Computed values

Task: estimate the r²SCAN+rVV10 result for HgNbCl4 (P4/mcc, no. 124).
Answer: volume per atom 24 Å³/atom

Task: estimate the r2SCAN result for MgZrIr4Zn2 (P4/mmm, no. 123).
Answer: volume per atom 15 Å³/atom

Task: estimate the SevenNet-0 (machine-learned potential) result for Nb2Sn (Cmmm, no. 65).
Answer: volume per atom 19 Å³/atom

Q: What does PBEsol give for LaYPtPd (Amm2, no. 38)?
A: The volume per atom is 23 Å³/atom.

Task: estimate the EAM (force field) result for Mg2Pd5Ag3Au2 (Cm, no. 8) (at 5 GPa).
Answer: volume per atom 16 Å³/atom

Task: estimate the r2SCAN result for Zr4C2BiP (P-6m2, no. 187).
Answer: volume per atom 17 Å³/atom

Q: What does r2SCAN give for Ta2Mo2C3 (I4/mmm, no. 139)?
A: The volume per atom is 12 Å³/atom.

Q: What does r2SCAN give for InGa3P3As (P3m1, no. 156)?
A: The volume per atom is 22 Å³/atom.

Task: estimate the r2SCAN result for W2MnB4 (Immm).
Answer: volume per atom 9 Å³/atom

Task: estimate the HSE06 result for Mo13O33 (C2, no. 5).
Answer: volume per atom 13 Å³/atom

Q: What does PBEsol give for H2CdO2 (Cm, no. 8) (biaxial ε_∥ = +2%, (001) plane)?
A: The volume per atom is 10 Å³/atom.
Measurements on unstrained H2CdO2 (Cm) find a volume of 9.85 Å³/atom (diffraction).

Task: estimate the r²SCAN+rVV10 result for RhTeBr (P3m1).
Answer: volume per atom 25 Å³/atom